Calculated properties

| Formula | Symmetry | System | Theory | Average volume per atom [Å³ per atom] | expt. |
|---|---|---|---|---|---|
| Ba3Sb2O6 | P-1 | - | DFT-r2SCAN | 20 | volume 20.26 Å³/atom (diffraction) |
| FeCoPd6 | P4/mmm | -0.75% biaxial strain in the (001) plane | DFT-PBEsol | 14 | - |
| chalcopyrite BeSiAs₂ | - | - | DFT-r2SCAN | 19 | - |
| Pt3Zn2Al | Cmmm | - | DFT-r2SCAN | 14 | - |